InP by BLYP → volume 28.5 Å³/atom [measured: volume 25.41 Å³/atom (diffraction)]
Bi<sub>8</sub>Se<sub>7</sub> [P-3m1, No. 164], (0001)-oriented surface, terminated by Bi over Bi, Se, Bi, Se, Bi, Se, Bi, Bi, Se, Bi, Se, Bi, Se, Se, Bi, Se, Bi, Se, Bi, Bi, Se, Bi, Se, Bi, Se, Bi, Bi, Se, Bi, Se, Bi, Se and Se by r2SCAN+rVV10 → work function 4.33 eV
3R-MoTe<sub>2</sub> [R3m, No. 160], n-type conduction by HSE06 + spin-orbit coupling → Seebeck coefficient at 600 K (doping 1e+18 per cm³) -696 μV/K, Seebeck coefficient at 600 K (doping 1e+19 per cm³) -498 μV/K, Seebeck coefficient at 600 K (doping 1e+20 per cm³) -305 μV/K, Seebeck coefficient at 600 K (doping 1e+21 per cm³) -133 μV/K
Ti8CN7 [Fm-3m] by r2SCAN+DMFT at 600 K with no U on the anions → weight of the conductivity under 0.5 eV by DMFT, as a share of the bands' 92 %, daylight transmittance of a metal's 10 nm film by DMFT 70 %, solar absorptance of a flat surface by DMFT 32.1 %, absorption coefficient at 5000 nm by DMFT 62.9 per μm, reflectance at 5000 nm by DMFT 95 %, paramagnet's gap in DMFT's optics 0.0 eV
Ca<sub>2</sub>NaNTe [P4/mmm, No. 123] by DFT-PBEsol → formation energy -1.02 eV/atom
LiVTe2 [C2/m] by DFT-r2SCAN → absorption of a small sphere in water (400 to 700 nm) 9.9 μm²/μm³, absorption of a small sphere in water (700 to 1350 nm) 4.9 μm²/μm³
ZnMnLa<sub>2</sub>As<sub>2</sub>S<sub>2</sub> [P-4m2, No. 115] by HSEsol → largest spin moment on one atom 4.227 μB
CaCu4S3 [Cmcm] by r2SCAN + spin-orbit coupling → r2SCAN gap with the coupling 0.29 eV
Gd2TiO5 [P21/c], at 300 K by DFT-r2SCAN → lattice thermal conductivity within one 100 nm grain (a) 1.7 W/(m K), lattice thermal conductivity within one 100 nm grain (b) 2.5 W/(m K), lattice thermal conductivity within one 100 nm grain (c) 2.0 W/(m K)
ZnNaPO<sub>4</sub> [P2<sub>1</sub>/c, No. 14], F substituting for O (F<sub>O</sub>), 4e (0.42, 0.17, 0.07), under optimal growth conditions for forming this defect by r2SCAN with HSE06 band edges → formation energy with Fermi level in mid gap 0.67 eV
Ga<sub>6</sub>Ni<sub>2</sub>Co<sub>3</sub>Rh [I4/mmm, No. 139], (110) in-plane biaxial strain of +3% by DFT-PBEsol → volume 12.2 Å³/atom
TiSnS<sub>3</sub>Te [P3m1, No. 156] by r2SCAN+rVV10 → density 4.631 g/cm³, mean distance to the nearest neighbour 2.576 Å, lattice constant a 3.632 Å, lattice constant c 12.25 Å, mean distance from the Ti site to its 6 nearest neighbours 2.479 Å
IrTa<sub>2</sub>S<sub>6</sub> [C2/m, No. 12] by r2SCAN+rVV10 → electrons per atom (filled shells, Ir 5d) 7.5, band centre from the Fermi level (filled shells, Ir 5d) -4.62 eV, electrons per atom (filled shells, Ta 5d) 3.7, electrons per atom (filled shells, S 3p) 4.4, band centre from the Fermi level (filled shells, S 3p) -4.50 eV
GaMn<sub>2</sub>VO<sub>6</sub> [R3, No. 146], (0001) in-plane biaxial strain of +1.6% by DFT (LDA) → density of states within about 0.2 eV of the Fermi level 0.382 states/eV per atom, spin polarisation near the Fermi level 95.45 %, largest spin moment on one atom 4.047 μB
CoPO<sub>3</sub>F·3H<sub>2</sub>O [P-1, No. 2] by r2SCAN+U+rVV10 → Curie Weiss temperature -3.9 K
InAu<sub>2</sub>Ba [Pnma, No. 62] by DFT-r2SCAN → states at the Fermi level 0.30 per eV per atom
cubic Si(100) with a tetragonal ZnGeAs<sub>2</sub>(100) overlayer, lattice match 2 by r2SCAN+rVV10 → work of separation 1.63 J/m², shortest distance across 2.37 Å, interface dipole 0.08 eV
In<sub>5</sub>MnZr [P4/mmm, No. 123] by DFT-r2SCAN → field gradient Vzz (Zr) -1.64 ×10²¹ V/m², field gradient's asymmetry (Zr) 0.00, quadrupole coupling size (Zr) 6.97 MHz, highest NQR line (Zr) 2.09 MHz, field gradient Vzz (Mn) 0.99 ×10²¹ V/m², field gradient's asymmetry (Mn) 0.00
CrFe3Al2 [Cmmm] by DFT-r2SCAN → field gradient Vzz (Cr) -0.83 ×10²¹ V/m², field gradient's asymmetry (Cr) 0.55, quadrupole coupling size (Cr) 3.00 MHz, highest NQR line (Cr) 1.57 MHz
HfU<sub>3</sub>Tl<sub>2</sub>O<sub>12</sub> [R-3m, No. 166] by r2SCAN + spin-orbit coupling → valence spin splitting 0.00 meV, valence spin splitting coefficient α 0.00 eV Å, conduction spin splitting 0.00 meV, conduction spin splitting coefficient α 0.00 eV Å
TiSc<sub>5</sub>As<sub>6</sub> [C2/m, No. 12] by DFT-r2SCAN → elastic constant (C11) 178 GPa, elastic constant (C12) 49.8 GPa, elastic constant (C13) 62.8 GPa, elastic constant (C22) 179 GPa, elastic constant (C23) 63.2 GPa, elastic constant (C33) 165 GPa
Ni<sub>20</sub>Mg<sub>3</sub>B<sub>6</sub> [Fm-3m, No. 225], neutral vacant Ni site (Vac<sub>Ni</sub>), Wyckoff site 32f, x = 0.39, y = 0.39, z = 0.39, Ni-rich chemical potential by DFT-r2SCAN → unrelaxed formation energy 1.88 eV, change of net moment 0.0 μB
ordered Ta<sub>0.5</sub>Nb<sub>1.5</sub>Ru [Cmmm, No. 65] by DFT-r2SCAN → unscreened plasma energy of free electrons 4.41 eV, least unscreened plasma energy over polarisations 4.05 eV, lowest plasmon 14.20 eV, plasmonic quality −ε1/ε2 at 633 nm 0.11, sunlight absorbed by an opaque piece 34 %, daylight through a 10 nm film 11 %
monoclinic GeP, n-type conduction by r2SCAN + spin-orbit coupling (remark: The undoped crystal's own electrons and holes change the coefficient by 10 μV/K or more up to 10¹⁹ per cm³ at 900 K, and the second set's often at heavier doping and lower temperature too. Those values hang on the gap, and on giving electrons and holes the same relaxation time. r2SCAN usually makes a gap too narrow. HSE06 gives these bands a gap of 1.10 eV) → highest power factor over relaxation time (300 K) 17 ×10¹⁰ W/(m K² s), highest power factor over relaxation time (600 K) 56 ×10¹⁰ W/(m K² s), highest power factor over relaxation time (900 K) 100 ×10¹⁰ W/(m K² s)